First-principles data

[GGA-PBEsol] RhSi2 [Fm-3m, cubic]: B0 = 173 GPa
[HSE06 hybrid DFT] Ca2MgPt4Al3 [P-4m2, tetragonal], Pb_Mg, 1 out of 4: substitution energy = 1.4 eV
[r2SCAN meta-GGA] SrNi10Bi6 [Pnma, orthorhombic]: G = 19 GPa, Young's modulus = 53 GPa
[r2SCAN meta-GGA] Bi2GeO5 [C2/c]: Bi 6s electron count per atom (filled states) = 1.8, normalized first moment of the occupied Bi 6s projected density of states about the VBM = -8.04 eV, Bi 6p electron count per atom (filled states) = 1.3, normalized first moment of the occupied Bi 6p projected density of states about the VBM = -3.76 eV, Ge 4s electron count per atom (filled states) = 0.5, normalized first moment of the occupied Ge 4s projected density of states about the VBM = -7.17 eV
[GGA-PBEsol] TiCo2Sn [P4/mmm, tetragonal]: lowest zone-centre optic mode frequency (negative when imaginary) = 137.9 cm^-1
[r2SCAN meta-GGA] Ca10(AsO4)6S [P-3]: formation energy relative to the convex hull = 0.0 meV/atom, cohesive energy of the solid = 5.17 eV per atom, crystallographic density Dx = 3.69 g/cc
[r2SCAN+U] Li3Ni5OF11 [P1, triclinic]: formation energy relative to the convex hull = 65 meV/atom, crystallographic density Dx = 4.33 g/cc
[r2SCAN+rVV10] Ir(111) on LiCl(001) (rock salt structure) (remark: this method failed a lab check: a work of adhesion's change between two substrates): interface separation energy = 0.450 J/m^2, W_adh (upper limit 2 × metal surface energy) = 0.447 J/m^2, Young–Dupré contact angle = 148 degrees
[HSE06 hybrid DFT] GeF3 [Fm-3m, cubic]: calculated lowest direct bandgap = 5.81 eV, calculated band gap with SOC = 5.15 eV
[PBE0] InGaZnO4 [P2/m, monoclinic], Va_In–W_In center, ordered alloy structure (remark: W_In(+3) may not be converged): association energy (isolated defects minus complex) for W_In³⁺ + Va_In⁻ → (W_In–Va_In)²⁺ = 2.14 eV, association energy (isolated defects minus complex) for W_In³⁺ + Va_In²⁻ → (W_In–Va_In)⁺ = 3.12 eV, association energy (isolated defects minus complex) for W_In³⁺ + Va_In³⁻ → (W_In–Va_In)⁰ = 3.73 eV
[HSEsol] CoSnCl4F2 [P-1, triclinic]: volume = 20 Å³/atom
[r2SCAN+U] cubic BaVO3: elastic modulus c11 = 254 GPa, elastic modulus c12 = 141 GPa, elastic modulus c44 = 120 GPa
[r2SCAN meta-GGA] orthorhombic La2CuO4: electron effective mass me* along the a direction = 1.1 m0, electron effective mass me* along the c direction = 1.2 m0
[r2SCAN+rVV10] Ca3TeS2 [P-3m1]: formation energy relative to the convex hull = 46 meV/atom, cohesive energy of the solid = 4.80 eV per atom, crystallographic density Dx = 3.37 g/cc, E_form (SOC) = -2.250 eV per atom
[r2SCAN meta-GGA] Ti2MnPdPt2Al2 [P-4m2, tetragonal]: Ti 3d partial density of states at the Fermi level per eV per Ti atom = 0.84, Mn 3d partial density of states at the Fermi level per eV per Mn atom = 0.94, Pd 4d partial density of states at the Fermi level per eV per Pd atom = 0.21, Pt 5d partial density of states at the Fermi level per eV per Pt atom = 0.24, Al 3p partial density of states at the Fermi level per eV per Al atom = 0.22
[HSE06 hybrid DFT] zinc-blende GaAs [F-43m], Sn on Ga's site next to Sn on Ga's site: total magnetization for charge state q = +2 = 0 μ_B
[r2SCAN meta-GGA] CaLaAu2 [Fm-3m]: unscreened plasma energy of the conduction electrons = 5.15 eV, first (lowest) plasmon energy = 10.92 eV, negative of the ratio of the real to the imaginary part of the permittivity at 633 nm = 0.98, solar absorptivity of the opaque material = 38 %, luminous transmittance T_lum for a 10 nm thin film = 55 %, avg. Im ε_inter for λ from 800 to 2500 nm = 25
[r2SCAN+rVV10] GaTe1−xSx (x = 0.5) [P63/mmc, hexagonal], random substitutional alloy: mixing energy = 37.5 meV/atom, alloy interaction parameter = 0.300 eV per shared site, crystallographic density Dx = 4.71 g/cc, V/V_Vegard − 1 = 2.4 %
[r2SCAN+rVV10 with HSE06 band edges] orthorhombic GeF2(101)/rhombohedral Al2O3(01-12) interface: valence band offset of GeF2 with respect to Al2O3 = 0.349 eV, conduction band offset of GeF2 with respect to Al2O3 = -2.71 eV
[GGA-PBEsol] La2AuGa7 [P-4m2], neutral C interstitial, 30-atom cell: mean density of states in a window of roughly ±0.4 eV centred on EF = 0.311 states/eV per atom
[GGA-PBEsol] Au3Sn [Pmmn, orthorhombic] (remark: without LO-TO splitting): highest Γ-point phonon frequency = 136 cm^-1
[r2SCAN meta-GGA] BiMgS2Cl [C2/m, monoclinic]: formation energy relative to the convex hull = 0.0 meV/atom, cohesive energy of the solid = 3.44 eV per atom, crystallographic density Dx = 4.80 g/cc, E_form (SOC) = -1.141 eV per atom
[DFT-LDA] InHCl [I4/mmm, tetragonal], 6 GPa (remark: without LO-TO splitting): highest Γ-point phonon frequency = 3911 cm^-1
[r2SCAN+rVV10] BaCaBiH [P4/nmm, tetragonal]: Ba 5p electron count per atom (filled states) = 6.0, normalized first moment of the occupied Ba 5p projected density of states about the VBM = -12.79 eV, Bi 6s electron count per atom (filled states) = 1.8, normalized first moment of the occupied Bi 6s projected density of states about the VBM = -9.34 eV, Bi 6p electron count per atom (filled states) = 4.8, normalized first moment of the occupied Bi 6p projected density of states about the VBM = -0.70 eV
[r2SCAN meta-GGA] PdNi4Cu4In3 [P3m1, trigonal]: volume = 14 Å³/atom
[r2SCAN+rVV10] orthorhombic GeSe(100)/thortveitite-type Lu2Si2O7(010): work of separation per unit area = 0.712 J/m^2, shortest film–substrate distance = 1.94 Å, interface dipole potential step ΔV = 1.32 eV
[r2SCAN meta-GGA] LiTlBr4 [I-4, tetragonal]: r2SCAN electronic dielectric constant = 3.75
[r2SCAN+U] Tl3Cu2MgF9 [Pmm2, orthorhombic]: formation enthalpy = -2.3 eV per atom
[HSE06+SOC] In0.9375Ga0.0625As0.25P0.75/InP on InP(001): conduction band offset of InP with respect to In0.9375Ga0.0625As0.25P0.75 = 0.115 eV, valence band offset of In0.9375Ga0.0625As0.25P0.75 with respect to InP = 0.157 eV, calculated band gap of In0.9375Ga0.0625As0.25P0.75 = 1.113 eV, calculated band gap of InP = 1.384 eV
[r2SCAN+rVV10] Na2Ag2HfTe4 [C2/m, monoclinic]: electric field gradient (EFG) Vzz at hafnium nuclei = -9.67 ×10²¹ V/m², quadrupole asymmetry parameter for hafnium = 0.45, absolute value of the nuclear quadrupole coupling constant of hafnium = 788 MHz, highest zero-field quadrupole resonance frequency of the Hf nuclei = 165 MHz
[r2SCAN meta-GGA] LaCuZnAs2 [P3m1, trigonal]: highest LO frequency of the IR-active modes = 227 cm^-1
[an estimate of Ce³⁺'s light (PBEsol ΔSCF and a learned potential's force constants, scaled to measurement)] Sr4CaMgAl4N8 [C2, monoclinic]: estimated Ce³⁺ 5d→4f emission energy = 1.79 eV